First-principles data

Measurements on AuCu (phase not stated) find a standard entropy of 19.1 cal/(mol K) (298.15 K). Measurements on Cu0.5Au0.5 (P4/mmm) find a heat capacity of 24.77 J/(mol K) (298.15 K, isothermal calorimetry). Measurements on AuCu (ordered, face-centred tetragonal, P4/mmm) find a linear thermal expansion coefficient of 13.3 10⁻⁶/K (293 K). According to r2SCAN meta-GGA, AuCu [Pmmn, no. 59] has a lowest optical phonon at the zone centre (negative if imaginary) of 65.27 cm⁻¹, a mean linear thermal expansion coefficient at 300 K of 15.47 10⁻⁶/K, a mean Grüneisen parameter at 300 K of 2.472, a heat capacity at constant pressure at 300 K of 50.32 J/(mol K) and an entropy at 298.15 K of 83.04 J/(mol K). According to PBEsol+DMFT, Mg₂Rh₄GaSi [P4/mmm, no. 123] has an electronic heat capacity coefficient γ of 3.728 mJ/(mol K²). At the ab initio molecular dynamics (r2SCAN, at a learned potential's melting point) level, KIn₄ [I4/mmm, no. 139] shows a heat of fusion by ab initio dynamics of 70.5 kJ/mol, a change of volume on melting of 8.6 %, a volume of the crystal at the calculated melting point, by ab initio dynamics of 31.86 Å³ per atom, a density of the melt at the calculated melting point, by ab initio dynamics of 4.78 g/cm³, a mean diffusion coefficient of the melt's atoms at the calculated melting point, by ab initio dynamics of 2.0 10⁻⁵ cm²/s and a density of states at the Fermi level of the melt at the calculated melting point, by ab initio dynamics of 0.47 per eV and atom. According to r2SCAN meta-GGA, ScAgAl₂ [Pnma, no. 62] has an energy above hull of 20 meV/atom, a cohesive energy of 3.90 eV/atom, a states at Fermi level of 0.13 per eV per atom, an unenhanced Sommerfeld coefficient of 1.20 mJ/(mol K²) and a density of 4.79 g/cm³. At the r2SCAN+rVV10, harmonic level, antifluorite K₂S shows a ratio of the lowest phonon gap's upper edge to its lower (1 if there is no gap) by r2SCAN of 1.06, a zero-point energy by r2SCAN of 24.3 meV per atom and a vibrational entropy at 298 K by r2SCAN of 116.4 J/(mol K). At the r2SCAN+rVV10, quasi-harmonic to first order, at constant pressure, with the electrons' part, if any level, monoclinic NbTe2 [C2/m] shows a heat capacity at constant pressure at 300 K by r2SCAN of 73.5 J/(mol K). At the r2SCAN+rVV10 level, a-TaZrOx (Ta:Zr = 60:40) (remark: a learned potential made the glass) shows a vibrational entropy at 300 K of 2.37 k_B per atom and a zero-point energy of 70.6 meV/atom. At the r2SCAN meta-GGA level, NbNiPt₆ [Fmmm, no. 69] shows an energy above hull of 67 meV/atom, a cohesive energy of 6.02 eV/atom, a states at Fermi level of 0.72 per eV per atom, an unenhanced Sommerfeld coefficient of 13.68 mJ/(mol K²), a density of 18.3 g/cm³ and a formation energy with spin-orbit coupling of -0.355 eV/atom. At the r2SCAN meta-GGA level, Zr₂ON₂ [I4/mmm, no. 139] shows an isochoric heat capacity (50 K) of 13.5 J/(mol K), an isochoric heat capacity (100 K) of 38.0 J/(mol K), an isochoric heat capacity (200 K) of 73.5 J/(mol K), an isochoric heat capacity (298 K) of 93.0 J/(mol K), an isochoric heat capacity (600 K) of 114.5 J/(mol K) and an isochoric heat capacity (1000 K) of 121.0 J/(mol K). According to r2SCAN meta-GGA, CaCo₂RhSi₂ [Imma, no. 74] has an energy above hull of 50 meV/atom, a cohesive energy of 5.00 eV/atom, a states at Fermi level of 0.48 per eV per atom, an unenhanced Sommerfeld coefficient of 6.72 mJ/(mol K²) and a density of 6.17 g/cm³. According to r2SCAN meta-GGA, Ti₁₀Ga₆N [P3̄1m, no. 162] has an isochoric heat capacity (50 K) of 71 J/(mol K), an isochoric heat capacity (100 K) of 214 J/(mol K), an isochoric heat capacity (200 K) of 343 J/(mol K), an isochoric heat capacity (298 K) of 382 J/(mol K), an isochoric heat capacity (600 K) of 413 J/(mol K) and an isochoric heat capacity (1000 K) of 420 J/(mol K). At the r2SCAN meta-GGA level, Sc₂MgGa₂ [P4/mbm, no. 127] shows a vibrational entropy (50 K) of 11.5 J/(mol K), a vibrational entropy (100 K) of 48.0 J/(mol K), a vibrational entropy (200 K) of 113.5 J/(mol K), a vibrational entropy (298 K) of 159.0 J/(mol K), a vibrational entropy (600 K) of 243.0 J/(mol K) and a vibrational entropy (1000 K) of 306.0 J/(mol K). Experimentally, VB (orthorhombic, Cmcm) has a density of 5.6 g/cm³ (theoretical density). At the r2SCAN meta-GGA level, VB [I41/amd] shows an energy above hull of 11 meV/atom, a cohesive energy of 6.34 eV/atom, a states at Fermi level of 0.32 per eV per atom, an unenhanced Sommerfeld coefficient of 1.52 mJ/(mol K²) and a density of 5.72 g/cm³. At the PBEsol+DMFT level, a NiAu₂(001) slab [C2/m, no. 12] (d_slab = 6.7 Å) shows an electronic heat capacity coefficient γ of 22.554 mJ/(mol K²). At the r2SCAN meta-GGA level, NdCo₄B [P6/mmm, no. 191] shows an energy above hull of 77 meV/atom, a states at Fermi level of 0.52 per eV per atom, an unenhanced Sommerfeld coefficient of 7.32 mJ/(mol K²), a density of 8.47 g/cm³ and a net moment without 4f moments of 4.4 μB per formula unit. According to r2SCAN meta-GGA, GdTcSi [P4/nmm] has an energy above hull of 39 meV/atom, a cohesive energy of 5.59 eV/atom, a states at Fermi level of 0.51 per eV per atom, an unenhanced Sommerfeld coefficient of 3.63 mJ/(mol K²) and a density of 7.77 g/cm³. According to r2SCAN meta-GGA, Ba₂Cu₂GaF₁₂ [P1̄, no. 2] has a vibrational entropy (50 K) of 39 J/(mol K), a vibrational entropy (100 K) of 129 J/(mol K), a vibrational entropy (200 K) of 306 J/(mol K), a vibrational entropy (298 K) of 442 J/(mol K), a vibrational entropy (600 K) of 716 J/(mol K) and a vibrational entropy (1000 K) of 926 J/(mol K). At the r2SCAN meta-GGA level, Nb₂V₄Mo₃ [C2/m, no. 12] shows an energy above hull of 64 meV/atom, a cohesive energy of 5.43 eV/atom, a states at Fermi level of 1.00 per eV per atom, an unenhanced Sommerfeld coefficient of 21.15 mJ/(mol K²) and a density of 8.27 g/cm³. According to r2SCAN meta-GGA, NiGaS₂ [I2₁2₁2₁, no. 24] has an energy above hull of 48 meV/atom, a cohesive energy of 3.97 eV/atom, a states at Fermi level of 0.06 per eV per atom, an unenhanced Sommerfeld coefficient of 0.60 mJ/(mol K²) and a density of 4.45 g/cm³. At the r2SCAN meta-GGA level, Zr₄NiSi₄ [C2/m, no. 12] shows an energy above hull of 7 meV/atom, a cohesive energy of 6.09 eV/atom, a states at Fermi level of 0.56 per eV per atom, an unenhanced Sommerfeld coefficient of 11.88 mJ/(mol K²) and a density of 5.92 g/cm³. According to r2SCAN+rVV10, NaTl₂NpTe₄ [P2/m, no. 10] has an energy above hull of 86 meV/atom, a cohesive energy of 3.32 eV/atom, an unenhanced Sommerfeld coefficient of 7.12 mJ/(mol K²) and a density of 7.28 g/cm³. In experiments on InN (P63mc), the heat capacity is 41.2 J/(mol K) (298 K). In experiments on InN (hexagonal, P63mc), the standard entropy is 43.5 J/(mol K) (298 K). In experiments on InN (wurtzite, P63mc), the linear thermal expansion coefficient is 3.8 10⁻⁶/K (298 K). According to PET-OMAD-S (machine-learned potential), InN [F4̄3m, no. 216] has a mean linear thermal expansion coefficient at 300 K of 4.005 10⁻⁶/K, a mean Grüneisen parameter at 300 K of 0.750, a heat capacity at constant pressure at 300 K of 39.36 J/(mol K) and an entropy at 298.15 K of 46.20 J/(mol K). At the r2SCAN meta-GGA level, Au2SbTe [R-3m] shows an energy above hull of 76 meV/atom, a cohesive energy of 2.94 eV/atom, a states at Fermi level of 0.51 per eV per atom, an unenhanced Sommerfeld coefficient of 4.84 mJ/(mol K²), a density of 11.32 g/cm³ and a formation energy with spin-orbit coupling of -0.025 eV/atom. At the r2SCAN meta-GGA level, MgGe₂ [R3̄m, no. 166] shows a lowest optical phonon at the zone centre (negative if imaginary) of 156.0 cm⁻¹, a mean linear thermal expansion coefficient at 300 K of 16.60 10⁻⁶/K, a thermal expansion coefficient across the c axis at 300 K of 12.65 10⁻⁶/K, a thermal expansion coefficient along the c axis at 300 K of 24.50 10⁻⁶/K, a mean Grüneisen parameter at 300 K of 1.545 and a heat capacity at constant pressure at 300 K of 72.87 J/(mol K).